DFT results

Compound & Space group & System & Method & Remark & Maximum zone-center phonon frequency (no LO-TO splitting) [cm^-1] & experiment \\
\hline
trigonal CCdMoNb & P$\bar{3}$m1 & - & PET-OMAD-S (machine-learned potential) & without LO-TO splitting & 701 & - \\
inverse spinel nickel ferrite & Imma & - & revPBE & without LO-TO splitting & 584 & NiFe2O4 (spinel, Fd-3m): highest zone-centre phonon 700 cm⁻¹ (powder, Raman) \\
Ca2CrO4Cl & Pbcm & - & r2SCAN+U & without LO-TO splitting & 892 & - \\
monoclinic CCs$_3$O$_8$V & Cm & - & DFT (r2SCAN) & without LO-TO splitting & 1567 & - \\
tetragonal CrFeV$_4$ & P4/mmm & biaxially strained by -1% in the (001) plane & DFT (r2SCAN) & without LO-TO splitting & 354 & - \\
CuGa$_{2}$AsS$_{2}$ & I$\bar{4}$m2 & - & DFT (r2SCAN) & without LO-TO splitting & 349 & - \\
triclinic AgC$_3$N$_2$H$_6$S & P$\bar{1}$ & - & r2SCAN+rVV10 & without LO-TO splitting & 3492 & - \\
NaIrF6 & R-3 & - & DFT (r2SCAN) & doubtful: the run may have ended in a false, metastable or unconverged electronic or spin state; without LO-TO splitting & 669 & - \\
rhombohedral AsGa$_2$In$_3$N$_4$ & R3m & - & PET-OMAD-S (machine-learned potential) & without LO-TO splitting & 647 & - \\
tetragonal Ca$_5$Cd$_4$Sn & P4/mmm & - & MACE-MPA-0 (machine-learned potential) & without LO-TO splitting & 152 & - \\
hexagonal chromium diboride & P6$_3$/mmc & - & DFT (r2SCAN) & without LO-TO splitting & 1052 & - \\
tetragonal Ni$_2$PdPtSi$_2$ & P4mm & - & MACE-MPA-0 (machine-learned potential) & without LO-TO splitting & 423 & - \\
monoclinic H$_4$K$_2$O$_6$Te & C2/c & - & r2SCAN+rVV10 & has imaginary modes; without LO-TO splitting & 3273 & - \\
In4S2Te3Se & P1 & - & DFT (PBEsol) & without LO-TO splitting & 324 & - \\
monoclinic ordered Cs$_{0.5}$K$_{0.5}$TlO & Cm & - & MACE-MPA-0 (machine-learned potential) & without LO-TO splitting & 320 & - \\
rhombohedral aluminum nitride & R3m & - & PET-OMAD-S (machine-learned potential) & without LO-TO splitting & 836 & AlN (F-43m): highest zone-centre phonon 646 cm⁻¹ (film, infrared spectroscopic ellipsometry) \\